- ThV2H4O9 (P-1, 32 atoms per cell, 296 K, diffraction): volume of the conventional unit cell (lab-measured) 378.1 Å³
- LuB12 (Fm-3m, Z = 4): volume of the conventional unit cell (lab-measured) 416 Å³
- CuPt7 (Fm-3m, 32 atoms per cell, diffraction): volume of the conventional unit cell (lab-measured) 472.6 Å³
- FeGe (B35 (CoSn-type) kagome, P6/mmm, Z = 3, single crystal, 270 K, synchrotron single-crystal XRD): volume of the conventional unit cell (lab-measured) 87.49 Å³
- GdTiO3 (orthorhombic perovskite (GdFeO3 type), Pnma, 20 atoms per cell, Pbnm setting): volume of the conventional unit cell (lab-measured) 236.4 Å³
- SrGePt (P213, 12 atoms per cell): volume of the conventional unit cell (lab-measured) 287.8 Å³
- SmGaSb2 (C2221, 16 atoms per cell, single crystal, single-crystal X-ray diffraction): volume of the conventional unit cell (lab-measured) 412.4 Å³
- MoC (hexagonal, P-6m2, Z = 1, diffraction database reference): volume of the conventional unit cell (lab-measured) 20.31 Å³
- Ta5Si3 (D8_8, P63/mcm, 16 atoms per cell): volume of the conventional unit cell (lab-measured) 252.7 Å³
- BaEr2NiO5 (Immm, 18 atoms per cell, diffraction): volume of the conventional unit cell (lab-measured) 243.7 Å³
- (NH4)2SnCl6 (K2PtCl6 type, Fm-3m, Z = 4): volume of the conventional unit cell (lab-measured) 1015 Å³
- EuC6 (P63/mmc, Z = 2, powder X-ray diffraction): volume of the conventional unit cell (lab-measured) 157.7 Å³
- LiMn2O4 (spinel, Fd-3m, Z = 8, powder, XRD): volume of the conventional unit cell (lab-measured) 559.1 Å³
- Ni3S4 (Fd-3m, 56 atoms per cell): volume of the conventional unit cell (lab-measured) 852 Å³
- Zr5Ge3 (D8_8, P63/mcm, 16 atoms per cell): volume of the conventional unit cell (lab-measured) 312.3 Å³
- Li8Pb3 (R-3m, hexagonal axes, 33 atoms per cell, diffraction): volume of the conventional unit cell (lab-measured) 628.1 Å³
- FeAg3(CN)6 (P-31m, 16 atoms per cell, x-ray powder diffraction): volume of the conventional unit cell (lab-measured) 307.3 Å³
- Ho5Ir4Si10 (Sc5Co4Si10 type, P4/mbm, Z = 2): volume of the conventional unit cell (lab-measured) 664.3 Å³
- Li6Be3B4O12 (P-1, 50 atoms per cell, 293 K, diffraction): volume of the conventional unit cell (lab-measured) 431.2 Å³
- EuAgP (P63/mmc, Z = 2, diffraction): volume of the conventional unit cell (lab-measured) 134.8 Å³
- CePd2Ge2 (CeAl2Ga2 type, I4/mmm, 10 atoms per cell): volume of the conventional unit cell (lab-measured) 191.9 Å³
- ZnAg (Pm-3m, Z = 1, diffraction): volume of the conventional unit cell (lab-measured) 31.43 Å³
- Nb3In (Pm-3n, 8 atoms per cell, diffraction): volume of the conventional unit cell (lab-measured) 149.1 Å³
- PdF2 (rutile type, P42/mnm, Z = 2): volume of the conventional unit cell (lab-measured) 82.65 Å³